When Br6CaKNp [P-31c] is calculated with r2SCAN+U, the Vzz(K) is 0.00 ×10²¹ V/m², the Vzz(Ca) is 0.27 ×10²¹ V/m², the asymmetry parameter of the electric field gradient at Ca is 0.00, the Ca quadrupolar coupling magnitude is 0.265 MHz, the max. NQR freq. (Ca) is 0.057 MHz and the Vzz(Br) is -7.53 ×10²¹ V/m². When CeK2S4Y [P2/m] is calculated with HSE06, the calculated minimum vertical gap between the valence and conduction bands is 2.85 eV. We ran r²SCAN on HfO4Zn2 [C2/m] (absolute temperature 600 K) and found that its lattice thermal conductivity along the a axis is 4.1 W m⁻¹ K⁻¹, its b-axis lattice thermal conductivity is 7.6 W m⁻¹ K⁻¹ and its κ_lat (c axis) is 5.7 W m⁻¹ K⁻¹. When a magnesium substitutional on arsenic (Mg_As) in As2Se3 [C2/m] (4i site, fractional coordinates 0.3, 0, 0.86, growth regime where this defect forms most readily) is calculated with r2SCAN+rVV10 with HSE06 band edges, the formation energy in the +1 charge state with the Fermi level at the valence band maximum is 0.96 eV, the formation energy in the 0 charge state with the Fermi level at the valence band maximum is 0.55 eV and the formation energy in the -1 charge state with the Fermi level at the valence band maximum is 0.55 eV. We ran vdW-DF3-opt2 on Sb2Te2S [R-3m] and found that its mass per unit volume is 5.92 g cm⁻³, its energy above the convex hull of competing phases is -4 meV atom⁻¹ and its Fermi-level density of states is 0.00 per eV per atom. When a cobalt substitutional on calcium (Co_Ca) in scheelite-type CaO4Se is calculated with HSE06 (remark: further charges may be stable), the transition level ε(3+/+) measured from the VBM is 0.03 eV, the transition level ε(3+/+) measured down from the CBM is 5.75 eV, the transition level ε(+/0) measured from the VBM is 0.48 eV, the transition level ε(+/0) measured down from the CBM is 5.30 eV, the transition level ε(0/2-) measured from the VBM is 4.40 eV and the transition level ε(0/2-) measured down from the CBM is 1.37 eV. We ran r2SCAN+rVV10 on Cl8K2U [C2/m] and found that its E_hull is 81 meV atom⁻¹, its cohesive energy per atom is 3.57 eV/atom, its mass per unit volume is 3.05 g cm⁻³ and its DFT+SOC formation energy is -1.924 eV/atom. When N6RuW5 [I4/mmm] is calculated with r²SCAN, the shear modulus μ is 214 GPa and the elastic modulus is 536 GPa. When HI3Rb [C2/m] is calculated with r2SCAN+rVV10, the E_hull is 82 meV atom⁻¹, the cohesive energy per atom is 2.15 eV/atom, the mass per unit volume is 3.65 g cm⁻³ and the DFT+SOC formation energy is -0.632 eV/atom. We ran HSE06 on Cs2OsP2 [Ibam] and found that its calculated electronic band gap is 0.0 eV. We ran r²SCAN on a C2Y3(10-1) slab [C2/m] and found that its vacuum work function is 3.1 eV. When HfVI6 [P-31m] is calculated with r2SCAN+U+rVV10, the magnetic moment is 0.0 Bohr magnetons per atom. We ran r2SCAN+U on KSrFeAmO6 [F-43m] and found that its electron occupation of the 3p subshell per potassium atom is 5.9, its potassium 3p band centre (filled states only, valence band top at zero) is -11.64 eV, its electron occupation of the 3d subshell per iron atom is 5.6, its iron 3d band centre (filled states only, valence band top at zero) is -5.89 eV, its electron occupation of the 6d subshell per americium atom is 1.6 and its americium 6d band centre (filled states only, valence band top at zero) is -3.44 eV. We ran r²SCAN on a Mg8Pd2Zn(100) slab [C2/m] (Mg termination above Mg and MgPd) and found that its vacuum work function is 3.7 eV. When Co4FeV3 [I4/mmm] is calculated with PBEsol, the vL (polycrystal) is 6.896 km/s, the vt (polycrystal) is 3.682 km/s and the Debye temperature ΘD from the average sound velocity is 552.5 K. When Li2MgSe4Sn [I-4] is calculated with HSE06, the calculated smallest direct gap is 2.850 eV and the directional harmonic mean hole mass ⟨1/mh*⟩⁻¹ is 0.618 m_0. In experiments on Li2MgSe4Sn (orthorhombic diamond-like, Pmn21), the band gap is 2.62 eV (powder, 300 K, UV-vis-NIR diffuse reflectance). We ran r2SCAN with HSE06 band edges on the GaN(000-1)/PdSi interface (remark: this method failed its lab check) and found that its Schottky barrier Φn is 1.29 eV and its Schottky barrier Φp is 1.86 eV. When ordered Zr0.5Ti0.5N [P-3m1] is calculated with PBEsol, the mean atomic volume is 11 Å3/atom. We ran r²SCAN on CaGe3 [I4/mmm] and found that its bare plasma frequency ωpl is 4.77 eV, its RMS Fermi velocity is 7.19 ×10⁵ m/s, its resistivity–mean free path product (ρλ) is 16.8 ×10⁻¹⁶ Ω m², its minimum plasma frequency is 3.52 eV, its ħω_p (max) is 5.29 eV and its product of resistivity and electron mean free path along the most favourable axis is 14.1 ×10⁻¹⁶ Ω m². When p-type carriers in AlCdSbSe [R3m] is calculated with r2SCAN with spin–orbit coupling (remark: The undoped crystal's own electrons and holes change the coefficient by 10 μV/K or more up to 10¹⁸ per cm³ at 900 K, and the second set's often at heavier doping and lower temperature too. Those values hang on the gap, and on giving electrons and holes the same relaxation time. r2SCAN usually makes a gap too narrow. HSE06 gives these bands a gap of 1.06 eV), the thermoelectric power at 300 K and a carrier density of 1e+18 cm⁻³ is 363 μV/K, the thermoelectric power at 300 K and a carrier density of 1e+19 cm⁻³ is 181 μV/K, the thermoelectric power at 300 K and a carrier density of 1e+20 cm⁻³ is 71 μV/K and the thermoelectric power at 300 K and a carrier density of 1e+21 cm⁻³ is 28 μV/K. We ran r²SCAN on Cs4Mo3O20U3 [P1] and found that its electron occupation of the 4d subshell per molybdenum atom is 3.4, its molybdenum 4d band centre (filled states only, valence band top at zero) is -3.98 eV, its electron occupation of the 2p subshell per oxygen atom is 4.6 and its oxygen 2p band centre (filled states only, valence band top at zero) is -2.27 eV. We ran r2SCAN+rVV10 shifted to the HSE06 gap on ordered GeTe0.75Se0.25 [P2/c] and found that its calculated E_onset − Eg is 0.13 eV, its optical absorption edge at 10 μm⁻¹ (direct transitions only) is 0.98 eV, its coefficient of direct absorption for 589 nm light is 140 per μm and its limiting efficiency of a 0.5-micrometre-thick solar cell based on the direct absorption spectrum is 17.3 %. We ran r²SCAN on NaZnMoO4(OH) [Pnma] and found that its main Raman peak position is 917 1/cm, its integrated intensity of the strongest Raman line as a percentage of the total is 35, its Raman scattering efficiency S of the strongest mode is 340 ×10⁻⁹ per cm per sr, its sum of the scattering efficiencies of all Raman lines is 970 ×10⁻⁹ per cm per sr and its average high-frequency dielectric constant ε∞ is 3.23. We ran r2SCAN+rVV10 on the interface between Cr(110) and B-terminated ZrB2(0001) (aluminium diboride structure) and found that its W_sep is 5.70 J/m^2, its work of adhesion (capped at twice the metal surface energy) is 5.70 J/m^2 and its interfacial spacing d is 1.80 angstrom.